HSE06@PBE gives smithsonite (zinc(II) carbonate) (R3̄c) a calculated energy band gap of 5.86 eV.

r²SCAN linear response predicts that rhombohedral lanthanum orthochromite has an energy width of the spin-wave dispersion from a linear-response (LR) calculation of 58 meV, a Weiss temperature from linear-response exchange parameters of -353 K and a spin-wave speed c from linear-response exchange parameters of 20.0 km/s. Experimentally, LaCrO3 (Pnma) has a Curie-Weiss temperature of -600 K (very approximate, Curie-Weiss law poorly obeyed).

DFT (r2SCAN) predicts that EuAlSi (P63/mmc) has a K0 of 60 GPa.

PET-OMat-S (machine-learned potential) predicts that WMoN₂ (P6̄m2) has a lowest zone-center optical phonon frequency (negative if imaginary) of 88.70 cm-1.

PET-MAD, harmonic (on a structure that the potential relaxed and DFT didn't) gives AlRh₃LaSi (P6̄m2) (element: La) a MLIP-predicted lowest ω_opt(Γ) (< 0 if imaginary) of 46 cm-1, a highest Γ-point phonon frequency without LO-TO splitting (machine-learning potential) of 386 cm-1, a MLIP-predicted frequency of the softest cell-doubling mode (negative for an unstable mode) of -91 cm-1, a largest imaginary phonon frequency from a machine-learning potential (given as negative, 0 if none) of -91 cm-1 and a maximum phonon frequency (machine-learning potential) of 414 cm-1.

DFT (r2SCAN) predicts that Sc2Rh5SiB2 (P4/mbm) has a density of 8.44 g/cc, an energy above the convex hull of competing phases of -71 meV/atom, an atomisation energy per atom of 6.20 eV atom⁻¹ and a DOS(EF) of 0.20 per eV per atom.

r²SCAN+rVV10 gives ZrVF6 (Fm-3m) a density of 3.18 g/cc, an energy above the convex hull of competing phases of 32 meV/atom and an atomisation energy per atom of 5.70 eV atom⁻¹.

DFT (r2SCAN) predicts that chalcostibite copper antimony disulphide (Pnma) has a density of 4.93 g/cc and an atomisation energy per atom of 3.41 eV atom⁻¹. In experiments on it, the density is 4.95 g/cm³ (chalcostibite).

GLLB-SC gives trilithium antimonide (Fm3̄m) an orientationally averaged effective hole mass (harmonic average) of 0.315 m₀.

GW (G0W0 from PBE) gives aluminium antimonide a calculated energy band gap of 1.75 eV. In experiments on it, the band gap is 1.6 eV.

DFT (LDA) gives Cd₃BaF₈ (Pm3̄m) an E_form of -2.71 eV atom⁻¹.

DFT (PBEsol) predicts that MgNaAs (P4/nmm) has a polycrystalline shear modulus in the Voigt-Reuss-Hill approximation of 21.19 GPa, a Hill-averaged Young's modulus of 52.98 GPa, an elastic stiffness coefficient c11 of 78.84 GPa, an elastic stiffness coefficient c12 of 6.73 GPa, an elastic stiffness coefficient c13 of 20.12 GPa and an elastic stiffness coefficient c33 of 66.49 GPa.

r²SCAN+U+rVV10 predicts that manganous bromide (R3̄m) has a density of 4.41 g/cc. As measured, MnBr2 (CdI2 type, P-3m1) has a density of 4.385 g/cm³ (298 K, pycnometry in toluene).

DFT (r2SCAN) gives TcSb₂O₅ (C2/m) a maximum atomic magnetic moment μ_max of 1.05 Bohr magnetons, a spontaneous magnetization of 0.00 T and an energy gain of the FM state over the most stable alternative spin configuration of -205 meV per magnetic atom.

DFT (r2SCAN) gives Sn₂MnLu₆ (P6̄2m) a calculated energy band gap of 0.00 eV.

DFT (r2SCAN) gives lithium metagermanate (Cmc2₁) a volume per atom of 10.6 Å³ per atom. In experiments on it, the volume is 10.66 Å³/atom (diffraction).

DFT (PBE) predicts that B1 strontium monosulfide has a volume per atom of 27.8 Å³ per atom. Experimentally, SrS (Fm-3m) has a volume of 27.27 Å³/atom (diffraction).

DFT (r2SCAN) gives δ-titanium(II) hydride a density of 3.88 g/cc, an energy above the convex hull of competing phases of -60 meV/atom, an atomisation energy per atom of 3.66 eV atom⁻¹ and a DOS(EF) of 0.50 per eV per atom. When TiH2 (Fm-3m) is measured, the density is 3.752 g/cm³ (fcc). When TiH2 (phase not stated) is measured, the cohesive energy is 3.59 eV per atom.

DFT (r2SCAN) predicts that TiIrP (F-43m) has a static εr of 23.3.

PBE+D3(BJ) gives Bi2Nb2TeSe7 (Pm) a mean shortest distance from Te to any other atom of 2.930 Å and a mean shortest distance from Se to any other atom of 2.596 Å.

AM05 predicts that a neutral Si-site vacancy (site 1 of 2) in GeSi₂N₄ (P2₁/m) (28-atom cell, μi = μi(pure element)) (remark: doubtful: it includes the strain energy of another functional's geometry) has an E_f of 11.66 eV.

PET-MAD-S 1.6 (machine-learned potential) predicts that Li₈TeO₃ (Pm3̄m) (remark: doubtful: the cell is unstable against strain in DFT) has a K0 of 54 GPa.

DFT (r2SCAN) gives Na2PdSe2 (Cmc21) a density of 4.58 g/cc, an energy above the convex hull of competing phases of -38 meV/atom and an atomisation energy per atom of 3.21 eV atom⁻¹.

DFT (PBEsol) predicts that lanthanum sulfofluoride (P4/nmm) (+1.5% isotropic strain within the (001) plane) has a lowest zone-center optical phonon frequency (negative if imaginary) of 89.14 cm-1, a lattice thermal conductivity at room temperature, averaged over x, y and z of 3.956 W/m·K, a 300 K lattice thermal conductivity (LTC) transverse to the c axis of 3.991 W/m·K, a κL along the c axis at room temperature of 3.886 W/m·K and a directionally averaged lattice thermal conductivity at room temperature without isotope scattering of 3.960 W/m·K.

r²SCAN+rVV10 gives UPdBa₂O₆ (C2/m) a net magnetic moment μ of 0.00 μB/atom.

DFT (r2SCAN) predicts that SnGaKSe₄ (P2) has a net magnetic moment μ of 0.00 μB/atom.

DFT (PBEsol) gives calcium difluoride (Fm3̄m) a calculated direct gap Eg,dir of 7.466 eV. In experiments on it, the smallest direct gap is 11.7 eV (fluorite, single crystal, Γ15-Γ1 interband transition, above exciton peak, reflection spectra).

hybrid DFT (HSE06) predicts that K3ZnH5 (I4/mcm) has a volume per atom of 17.6 Å³ per atom. Experimentally, it has a volume of 17.83 Å³/atom (diffraction).

r²SCAN+rVV10 predicts that PbSrI₄ (Pmc2₁) has an E_form of -1.32 eV atom⁻¹.

spin-polarised G0W0 from r²SCAN (with PBE+U's spin-orbit coupling added) gives rhombohedral ferric fluoride (start: r²SCAN) an Eg (r²SCAN+G₀W₀+SOC) of 5.53 eV, an exchange splitting of the conduction band edge from G0W0 on top of r2SCAN including spin-orbit coupling of 0.00 eV and an energy of the lowest unoccupied d level above the conduction band minimum (G0W0 on r2SCAN, with SOC) of 0.00 eV.

r²SCAN+rVV10 gives Na₆SbOI (F4̄3m) a volume per atom of 24.8 Å³ per atom.

r²SCAN+U, scaled to measurement gives β-Zn2P2O7 (C2/m) a r²SCAN+U emission energy Eem of Mn²⁺ of 1.78 eV.